formula & space group & case & theory & remark & average volume per atom [Å³/atom] & experiment \\
\hline
MnVO4 & No. 12 & - & r2SCAN+U & - & 11.9 & - \\
beta′-MgAg & - & (001)-plane biaxial strain: +1.5% & LDA & doubtful: the k-mesh, or the interpolation on it, may be too coarse & 17.2 & unstrained MgAg (Pm-3m): volume = 16.85 Å³/atom (diffraction) \\
LaPd2H2 & No. 191 & - & r2SCAN & - & 14.0 & - \\
Ru2ZrGa & Fm-3m & - & PBEsol & - & 15.1 & - \\
KOsO3 & No. 221 & - & r2SCAN & - & 11.8 & - \\
CoPt2O6 & No. 136 & - & r2SCAN+U & - & 10.6 & - \\
PdPS & No. 14 & - & r2SCAN & - & 17.7 & - \\
Co2PtNi & No. 12 & (001)-plane biaxial strain: +2.4% & PBEsol & - & 12.0 & - \\
RhVO4 & No. 113 & - & r2SCAN & - & 10.1 & - \\
CaLa3Co3C3 & No. 38 & - & r2SCAN & - & 20.7 & - \\
rock salt TiN & No. 225 & - & PBE & - & 9.6 & volume = 9.49 Å³/atom (diffraction) \\
RaGa2Te4 & No. 97 & - & r2SCAN+rVV10 & - & 36.3 & - \\